Simulation summary

Ti5In in Cmmm was studied in DFT (r2SCAN), where its heat of formation equals -0.12 eV/atom.

Within DFT (r2SCAN), PtMoHf2 in No. 225 is found to have a heat of formation of -0.67 eV/atom.

Within WC, Sn2CaSe3 in No. 164 is found to have a heat of formation of -0.94 eV/atom.

Within DFT (r2SCAN), GaIn2Ag3Pd3Pt3 in No. 35 is found to have a heat of formation of -0.35 eV/atom.

Al3GaPt4La2 in No. 115 was studied in hybrid DFT (HSE06), where its heat of formation equals -1.22 eV/atom.

NaInZrSe3 in P21/m was studied in DFT (PBEsol), where its heat of formation equals -1.04 eV/atom.

Ga6Co5Fe in No. 71 was studied in PET-OMat-S (machine-learned potential), where its heat of formation equals -0.24 eV/atom.

NbS2Br2 in P-1 was studied in r2SCAN+rVV10, where its heat of formation equals -1.01 eV/atom.

Sn2NiZr6 in No. 189 was studied in DFT (r2SCAN), where its heat of formation equals -0.48 eV/atom.

Pd9Fe2Sb in No. 123 was studied in DFT (r2SCAN), where its heat of formation equals -0.22 eV/atom.

Within DFT (r2SCAN), Na2AlGaSe4 in I-4 is found to have a heat of formation of -1.12 eV/atom.

Within hybrid DFT (HSE06), Cd3Mg2S3Se2 in No. 160 is found to have a heat of formation of -1.07 eV/atom.

GaAlFe2Cr4 in No. 59 (2/2 superlattice) was studied in SevenNet-0 (machine-learned potential), where its heat of formation equals -0.15 eV/atom.

Measurements on TbPO4 (I41/amd) find a formation enthalpy of -1969 kJ/mol (powder, 298.15 K, oxide-melt solution calorimetry). Within DFT (r2SCAN), monazite-type TbPO4 is found to have a heat of formation of -3.29 eV/atom.

ScIrTe in F-43m was studied in DFT (r2SCAN), where its heat of formation equals -1.02 eV/atom.

TaGaO4 in No. 65 was studied in DFT (r2SCAN), where its heat of formation equals -2.66 eV/atom.

SnCaSrN in No. 63 was studied in DFT (r2SCAN), where its heat of formation equals -0.82 eV/atom.

ZrCoGa in P-62m was studied in DFT (r2SCAN), where its heat of formation equals -0.50 eV/atom.

As measured, InAs (F-43m) has a formation enthalpy of -59.99 kJ/mol (298 K, tin solution calorimetry). InAs in No. 58 was studied in r2SCAN+rVV10, where its heat of formation equals -0.29 eV/atom.

Within DFT (r2SCAN), Zn2Mg2La in No. 139 is found to have a heat of formation of -0.26 eV/atom.

AgNi2Ta in No. 123 was studied in MACE-MPA-0 (machine-learned potential), where its heat of formation equals -0.05 eV/atom.

Cs5PuO6 in C2/m was studied in DFT (r2SCAN), where its heat of formation equals -2.05 eV/atom.

Within r2SCAN+rVV10, InSi2P in No. 31 is found to have a heat of formation of -0.13 eV/atom.

Within DFT (r2SCAN), Y3BO3N2 in P-6m2 is found to have a heat of formation of -2.78 eV/atom.